Computed values

| crystal | space group | case | experiment | method | remark | result |
|---|---|---|---|---|---|---|
| PtY2Sb | Amm2 | - | - | r2SCAN+rVV10 | - | electrons per atom (filled shells, Y 4d) 2.0; band centre from the Fermi level (filled shells, Y 4d) -2.73 eV; electrons per atom (filled shells, Pt 5d) 9.0; band centre from the Fermi level (filled shells, Pt 5d) -3.48 eV; electrons per atom (filled shells, Sb 5s) 1.5; band centre from the Fermi level (filled shells, Sb 5s) -10.31 eV |
| AuBi3O6 | Cmc2_1 | - | - | r²SCAN | - | mean Bader charge (Bi) 1.93 e; mean Bader charge (Au) 1.04 e; mean Bader charge (O) -1.14 e |
| ZrCrRuAl | F-43m | - | - | HSE06 | - | computed band gap 0.67 eV |
| ScBiLaO2 | Cmcm | - | - | r²SCAN | - | states at the Fermi level 0.13 per eV per atom |
| Al3Co4Ti2 | P-3m1 | - | - | GGA-PBEsol | - | density of states within about 0.4 eV of the Fermi level 0.683 states/eV per atom; largest spin moment on one atom 0.459 μB |
| Mo2Ca5N7 | P-1 | electrons | - | HSE06 + spin-orbit coupling | - | highest power factor over relaxation time (300 K) 9.4 ×10¹⁰ W/(m K² s) |
| niobium(110) on top of alumina(100) (β-gallia type) | - | - | - | r2SCAN+rVV10 | this method failed a lab check: a work of adhesion's change between two substrates | work of separation 0.840 J/m²; work of adhesion (at most twice the metal's surface energy) 0.842 J/m²; contact angle 131 degrees |
| tetragonal rutile VO2 | - | - | volume 9.77 Å³/atom (diffraction) | r²SCAN | - | volume 9.7 Å³ per atom |
| Pt3Pd5 | R-3m | - | - | r²SCAN | - | interband ε2 (3 eV) 10; interband ε2 (5 eV) 4.2 |
| Np2Sr2N5 | Ima2 | - | - | r²SCAN | - | volume 16.6 Å³ per atom |
| Be15Ni2Hf2 | R-3m | - | - | r²SCAN | - | plasma frequency 3.65 eV; rms Fermi velocity 4.25 ×10⁵ m/s; resistivity times mean free path 17.1 ×10⁻¹⁶ Ω m²; lowest plasma frequency 3.41 eV; highest plasma frequency 4.10 eV; resistivity times mean free path along best axis 13.7 ×10⁻¹⁶ Ω m² |
| Sc2Te3 | R-3m | - | - | r2SCAN+rVV10 | - | electrons per atom (filled shells, Sc 3d) 1.7; band centre from the valence band top (filled shells, Sc 3d) -2.24 eV; electrons per atom (filled shells, Te 5s) 1.8; band centre from the valence band top (filled shells, Te 5s) -10.76 eV; electrons per atom (filled shells, Te 5p) 4.6; band centre from the valence band top (filled shells, Te 5p) -2.36 eV |